Computed values

When Cr3Si-type Nb3Si is calculated with r2SCAN+DMFT at 600 K with a fixed double counting, paramagnetic, the paramagnet's gap by DMFT is 0.0 eV, the mass enhancement by DMFT is 1.10, the electronic heat capacity coefficient γ by DMFT, per formula unit is 11.2 mJ/(mol K²), the largest instantaneous local moment along one axis by DMFT is 1.71 μB and the paramagnet's largest lasting local moment along one axis by DMFT is 0.11 μB. Experiment gives it a band gap of 0 eV (A15, a metal, no gap) and a Sommerfeld coefficient of 24 mJ/(mol K²) (A15).

We ran PBEsol+DMFT at 600 K with a fixed double counting, paramagnetic on PbMo6Se8 (R-3, #148) and found that its paramagnet's gap by DMFT is 0.0 eV, its mass enhancement by DMFT is 1.12, its electronic heat capacity coefficient γ by DMFT, per formula unit is 16.7 mJ/(mol K²), its largest instantaneous local moment along one axis by DMFT is 1.72 μB and its paramagnet's largest lasting local moment along one axis by DMFT is 0.10 μB. Measurements on it find a band gap of 0 eV (Chevrel phase, a metal, no gap) and a Sommerfeld coefficient of 28.1 mJ/(mol K²) (Chevrel phase).

We ran PBEsol+DMFT at 600 K with a fixed double counting, paramagnetic on chromium germanium carbide MAX phase (double counting: fixed, bands: pbesol, kelvin: 600) and found that its paramagnet's gap by DMFT is 0.0 eV, its mass enhancement by DMFT is 1.50, its electronic heat capacity coefficient γ by DMFT, per formula unit is 12.8 mJ/(mol K²), its paramagnet's largest lasting local moment along one axis by DMFT is 0.50 μB and its largest instantaneous local moment along one axis by DMFT is 1.98 μB. When Cr2GeC (Cr2AlC type, P63/mmc) is measured, the band gap is 0 eV (a metal, no gap) and the Sommerfeld coefficient is 25 mJ/(mol K²) (specific heat).

When iron monosilicide (P21/c, #14) (double counting: fixed, bands: pbesol, kelvin: 600) is calculated with PBEsol+DMFT at 600 K with a fixed double counting, paramagnetic, the paramagnet's gap by DMFT is 0.0 eV, the mass enhancement by DMFT is 1.60, the electronic heat capacity coefficient γ by DMFT, per formula unit is 10.2 mJ/(mol K²), the paramagnet's largest lasting local moment along one axis by DMFT is 0.40 μB and the largest instantaneous local moment along one axis by DMFT is 1.68 μB. Experiment gives FeSi (cubic, P213) a Sommerfeld coefficient of 5.1 mJ/(mol K²) (linear term below 0.1 K, from defect-induced carriers). Experiment gives FeSi (phase not stated) a band gap of 0.05 eV (100 to 170 K, transport gap from intrinsic conductivity, intrinsic conductivity Arrhenius fit).

We ran PBEsol+DMFT at 600 K with a fixed double counting, paramagnetic on cobalt monosilicide (P21/c, #14) and found that its paramagnet's gap by DMFT is 0.0 eV, its mass enhancement by DMFT is 1.30, its electronic heat capacity coefficient γ by DMFT, per formula unit is 1.6 mJ/(mol K²), its largest instantaneous local moment along one axis by DMFT is 1.32 μB and its paramagnet's largest lasting local moment along one axis by DMFT is 0.08 μB. When CoSi (P213) is measured, the Sommerfeld coefficient is 1.3 mJ/(mol K²).

We ran PBEsol+DMFT at 600 K with a fixed double counting, paramagnetic on MAX-phase Ti2GeC and found that its paramagnet's gap by DMFT is 0.0 eV, its mass enhancement by DMFT is 1.13, its electronic heat capacity coefficient γ by DMFT, per formula unit is 5.3 mJ/(mol K²), its largest instantaneous local moment along one axis by DMFT is 1.57 μB and its paramagnet's largest lasting local moment along one axis by DMFT is 0.05 μB. Experimentally, it has a band gap of 0 eV (a metal, no gap) and a Sommerfeld coefficient of 4.8 mJ/(mol K²) (MAX phase, low-temperature heat capacity).

When Zr2Ir (I4/mcm) (double counting: fixed, bands: pbesol, kelvin: 600) is calculated with PBEsol+DMFT at 600 K with a fixed double counting, paramagnetic, the paramagnet's gap by DMFT is 0.0 eV, the mass enhancement by DMFT is 1.00, the electronic heat capacity coefficient γ by DMFT, per formula unit is 8.3 mJ/(mol K²), the paramagnet's largest lasting local moment along one axis by DMFT is 0.00 μB and the largest instantaneous local moment along one axis by DMFT is 1.32 μB. Experimentally, Zr2Ir (I4/mcm) has a band gap of 0 eV (a metal, no gap) and a Sommerfeld coefficient of 17.4 mJ/(mol K²) (by heat capacity, on a polycrystal).

We ran PBEsol+DMFT at 600 K with a fixed double counting, paramagnetic on MnP (Pnma) (double counting: fixed, bands: pbesol, kelvin: 600) and found that its paramagnet's gap by DMFT is 0.0 eV, its mass enhancement by DMFT is 1.60, its electronic heat capacity coefficient γ by DMFT, per formula unit is 7.9 mJ/(mol K²), its paramagnet's largest lasting local moment along one axis by DMFT is 0.60 μB and its largest instantaneous local moment along one axis by DMFT is 1.93 μB. As measured, MnP (Pnma) has a band gap of 0 eV (a metal, no gap) and a Sommerfeld coefficient of 8.3 mJ/(mol K²) (roughly).

When TiV3 (Fm-3m, #225) (double counting: fixed, bands: pbesol, kelvin: 600) is calculated with PBEsol+DMFT at 600 K with a fixed double counting, paramagnetic, the paramagnet's gap by DMFT is 0.0 eV, the mass enhancement by DMFT is 1.41, the electronic heat capacity coefficient γ by DMFT, per formula unit is 28.9 mJ/(mol K²), the paramagnet's largest lasting local moment along one axis by DMFT is 0.63 μB and the largest instantaneous local moment along one axis by DMFT is 2.04 μB. Experiment gives V0.75Ti0.25 (alloy, bcc, Im-3m) a Sommerfeld coefficient of 10.6 mJ/(mol K²) (normal state).

When 211 MAX phase vanadium aluminum carbide is calculated with r2SCAN+DMFT at 600 K with a fixed double counting, paramagnetic, the paramagnet's gap by DMFT is 0.0 eV, the mass enhancement by DMFT is 1.21, the electronic heat capacity coefficient γ by DMFT, per formula unit is 7.0 mJ/(mol K²), the largest instantaneous local moment along one axis by DMFT is 1.77 μB and the paramagnet's largest lasting local moment along one axis by DMFT is 0.09 μB. When it is measured, the band gap is 0 eV (MAX phase, a metal, no gap) and the Sommerfeld coefficient is 9.08 mJ/(mol K²) (MAX phase, low-temperature heat capacity).